Task: estimate the hybrid DFT (HSE06) result for ScZr3N in Pm-3m.
Answer: atomic volume 18.9 A^3/atom

Task: estimate the rev-vdW-DF2 result for AsS in C2/c (remark: doubtful: it relaxed to a cell whose proportions differ from the given one's by over 8%).
Answer: atomic volume 24.5 A^3/atom
Experimentally, it has a volume of 25.21 Å³/atom (diffraction).

Task: estimate the DFT (PBEsol) result for NiCuLa₂Sb₂ in P-6m2.
Answer: atomic volume 23.5 A^3/atom

Task: estimate the r2SCAN+U+rVV10 result for MnPbGe₂Cl₈ in P-1.
Answer: atomic volume 26.9 A^3/atom

Task: estimate the DFT (PBEsol) result for CrCl₃ in Pm-3m (remark: not the ground state).
Answer: atomic volume 25.2 A^3/atom
In the lab, CrCl3 (P3212) shows a volume of 22.60 Å³/atom (diffraction).

Task: estimate the MACE-MPA-0 (machine-learned potential) result for Sc2SbSe in R-3m.
Answer: atomic volume 23.0 A^3/atom

Task: estimate the hybrid DFT (HSE06) result for ordered Na₀.₇₅Li₀.₂₅BC in P-6m2.
Answer: atomic volume 9.1 A^3/atom

Q: What does optB88-vdW give for HgZnSTe in R3m?
A: The atomic volume is 28.5 A^3/atom.

Q: What does r2SCAN+rVV10 give for C₁₃H₂₂O in P-1?
A: The atomic volume is 8.2 A^3/atom.

Task: estimate the DFT (r2SCAN) result for Mn₄Ca₃Si₄ in I-43m.
Answer: atomic volume 19.8 A^3/atom

Task: estimate the DFT (r2SCAN) result for Cd₃BeSe₄ in I-42m.
Answer: atomic volume 25.4 A^3/atom

Task: estimate the MACE-MPA-0 (machine-learned potential) result for Ni₃Ba in R-3m (-3% biaxial strain in the (0001) plane).
Answer: atomic volume 19.1 A^3/atom